First-principles data

Formula  Symmetry  Theory  Result  experiment
Ba3Sr3In2Ga  P-62m  r2SCAN  energy above the ground-state hull 82 meV/atom; cohesive energy of the solid 2.46 eV/atom; total DOS at the Fermi energy 0.48 per eV per atom; unenhanced Sommerfeld coefficient γ 10.26 mJ/(mol K²); crystal density 4.28 g/cm^3  -
Y<sub>6</sub>NiRh<sub>5</sub>  Cmmm  r2SCAN  energy above the ground-state hull 13 meV/atom; cohesive energy of the solid 5.49 eV/atom; total DOS at the Fermi energy 0.50 per eV per atom; unenhanced Sommerfeld coefficient γ 14.2 mJ/(mol K²); crystal density 7.73 g/cm^3  -
Cs<sub>3</sub>Ag<sub>2</sub>CuF<sub>9</sub>  P-3m1  r2SCAN  energy above the ground-state hull 18 meV/atom; cohesive energy of the solid 3.48 eV/atom; total DOS at the Fermi energy 0.20 per eV per atom; unenhanced Sommerfeld coefficient γ 6.9 mJ/(mol K²); crystal density 5.68 g/cm^3  -
Ba<sub>2</sub>Au<sub>4</sub>AlGe<sub>3</sub>  P-4m2  r2SCAN  energy above the ground-state hull 44 meV/atom; cohesive energy of the solid 3.86 eV/atom; total DOS at the Fermi energy 0.41 per eV per atom; unenhanced Sommerfeld coefficient γ 9.6 mJ/(mol K²); crystal density 9.59 g/cm^3; formation energy per atom including spin-orbit coupling -0.579 eV/atom  -
Mo<sub>4</sub>Mn<sub>2</sub>Zn<sub>3</sub>C<sub>3</sub>  C2/c  r2SCAN  energy above the ground-state hull 98 meV/atom; cohesive energy of the solid 4.72 eV/atom; total DOS at the Fermi energy 0.50 per eV per atom; unenhanced Sommerfeld coefficient γ 14.0 mJ/(mol K²); crystal density 7.91 g/cm^3  -
Ba2Pt3AuZn4  P-4m2  r2SCAN  energy above the ground-state hull 40 meV/atom; cohesive energy of the solid 3.71 eV/atom; total DOS at the Fermi energy 0.32 per eV per atom; unenhanced Sommerfeld coefficient γ 7.4 mJ/(mol K²); crystal density 10.33 g/cm^3; formation energy per atom including spin-orbit coupling -0.634 eV/atom  -
BaVN<sub>3</sub>  P2<sub>1</sub>/m  r2SCAN  energy above the ground-state hull 28 meV/atom; cohesive energy of the solid 5.24 eV/atom; total DOS at the Fermi energy 0.04 per eV per atom; unenhanced Sommerfeld coefficient γ 0.50 mJ/(mol K²); crystal density 5.04 g/cm^3  -
VPd<sub>5</sub>Ag<sub>2</sub>  I4/mmm  r2SCAN  energy above the ground-state hull 5 meV/atom; cohesive energy of the solid 4.04 eV/atom; total DOS at the Fermi energy 0.56 per eV per atom; unenhanced Sommerfeld coefficient γ 10.56 mJ/(mol K²); crystal density 10.84 g/cm^3  -
Eu3AlVS7  P63  r2SCAN  energy above the ground-state hull 3 meV/atom; cohesive energy of the solid 4.78 eV/atom; total DOS at the Fermi energy 1.00 per eV per atom; unenhanced Sommerfeld coefficient γ 28.2 mJ/(mol K²); crystal density 4.68 g/cm^3  -
Sc2Pd3Sn2  R3m  r2SCAN  energy above the ground-state hull 0.0 meV/atom; cohesive energy of the solid 4.72 eV/atom; total DOS at the Fermi energy 0.67 per eV per atom; unenhanced Sommerfeld coefficient γ 11.06 mJ/(mol K²); crystal density 8.00 g/cm^3; formation energy per atom including spin-orbit coupling -0.881 eV/atom  -
MoNi<sub>3</sub>Pt<sub>12</sub>  P4/mmm  r2SCAN  energy above the ground-state hull 31 meV/atom; cohesive energy of the solid 5.62 eV/atom; total DOS at the Fermi energy 1.04 per eV per atom; unenhanced Sommerfeld coefficient γ 39.2 mJ/(mol K²); crystal density 18.66 g/cm^3; formation energy per atom including spin-orbit coupling -0.127 eV/atom  -
Ta3Mo2Mn  Cmmm  r2SCAN  energy above the ground-state hull 49 meV/atom; cohesive energy of the solid 6.52 eV/atom; total DOS at the Fermi energy 0.59 per eV per atom; unenhanced Sommerfeld coefficient γ 8.28 mJ/(mol K²); crystal density 13.77 g/cm^3; formation energy per atom including spin-orbit coupling -0.136 eV/atom  -
La<sub>2</sub>Mo<sub>2</sub>C<sub>3</sub>  P2<sub>1</sub>/c  r2SCAN  energy above the ground-state hull 0.0 meV/atom; cohesive energy of the solid 6.28 eV/atom; total DOS at the Fermi energy 0.41 per eV per atom; unenhanced Sommerfeld coefficient γ 6.79 mJ/(mol K²); crystal density 7.32 g/cm^3  -
MgNbNi<sub>6</sub>  P4/mmm  r2SCAN  energy above the ground-state hull 6 meV/atom; cohesive energy of the solid 4.71 eV/atom; total DOS at the Fermi energy 0.53 per eV per atom; unenhanced Sommerfeld coefficient γ 9.92 mJ/(mol K²); crystal density 8.24 g/cm^3  -
PaIrPO  P4/nmm  r2SCAN  energy above the ground-state hull 12 meV/atom; cohesive energy of the solid 7.02 eV/atom; total DOS at the Fermi energy 0.47 per eV per atom; unenhanced Sommerfeld coefficient γ 4.48 mJ/(mol K²); crystal density 13.09 g/cm^3; formation energy per atom including spin-orbit coupling -2.092 eV/atom  -
NiRhGe2  Pmn21  r2SCAN  energy above the ground-state hull 0.0 meV/atom; cohesive energy of the solid 4.88 eV/atom; total DOS at the Fermi energy 0.30 per eV per atom; unenhanced Sommerfeld coefficient γ 2.84 mJ/(mol K²); crystal density 8.89 g/cm^3  -
La<sub>3</sub>Al  Pm-3m  r2SCAN  energy above the ground-state hull 39 meV/atom; cohesive energy of the solid 4.07 eV/atom; total DOS at the Fermi energy 1.45 per eV per atom; unenhanced Sommerfeld coefficient γ 13.64 mJ/(mol K²); crystal density 5.95 g/cm^3  density = 5.576 g/cm³ (cubic, X-ray density)
Mg<sub>5</sub>AgIn<sub>4</sub>  P4/mmm  r2SCAN  energy above the ground-state hull 10 meV/atom; cohesive energy of the solid 2.24 eV/atom; total DOS at the Fermi energy 0.38 per eV per atom; unenhanced Sommerfeld coefficient γ 8.9 mJ/(mol K²); crystal density 5.24 g/cm^3  -
Cu5Au2Zn5  C2/m  r2SCAN  energy above the ground-state hull 12 meV/atom; cohesive energy of the solid 2.93 eV/atom; total DOS at the Fermi energy 0.26 per eV per atom; unenhanced Sommerfeld coefficient γ 7.3 mJ/(mol K²); crystal density 10.73 g/cm^3; formation energy per atom including spin-orbit coupling -0.135 eV/atom  -
Hf4ZrMnSb2  I4/mcm  r2SCAN  energy above the ground-state hull 11 meV/atom; cohesive energy of the solid 5.42 eV/atom; total DOS at the Fermi energy 0.70 per eV per atom; unenhanced Sommerfeld coefficient γ 13.28 mJ/(mol K²); crystal density 11 g/cm^3; formation energy per atom including spin-orbit coupling -0.494 eV/atom  -
K<sub>2</sub>PdVSe<sub>4</sub>  Fddd  r2SCAN+rVV10  energy above the ground-state hull 62 meV/atom; cohesive energy of the solid 3.72 eV/atom; total DOS at the Fermi energy 0.54 per eV per atom; unenhanced Sommerfeld coefficient γ 10.16 mJ/(mol K²); crystal density 4.28 g/cm^3  -
ThCr2Si2-type KNi<sub>2</sub>Se<sub>2</sub>  -  r2SCAN  energy above the ground-state hull 39 meV/atom; cohesive energy of the solid 3.67 eV/atom; total DOS at the Fermi energy 0.55 per eV per atom; unenhanced Sommerfeld coefficient γ 6.45 mJ/(mol K²); crystal density 5.18 g/cm^3  Sommerfeld coefficient = 44 mJ/(mol K²) (with a mass enhanced only at low temperatures, from 2 to 10 K, by heat capacity, on a powder)
La<sub>3</sub>MgZn  Cmcm  r2SCAN  energy above the ground-state hull 44 meV/atom; cohesive energy of the solid 3.15 eV/atom; total DOS at the Fermi energy 0.82 per eV per atom; unenhanced Sommerfeld coefficient γ 9.60 mJ/(mol K²); crystal density 5.47 g/cm^3  -
SrCaPd2Sn4  Amm2  r2SCAN  energy above the ground-state hull 12 meV/atom; cohesive energy of the solid 3.83 eV/atom; total DOS at the Fermi energy 0.32 per eV per atom; unenhanced Sommerfeld coefficient γ 6.00 mJ/(mol K²); crystal density 6.97 g/cm^3; formation energy per atom including spin-orbit coupling -0.686 eV/atom  -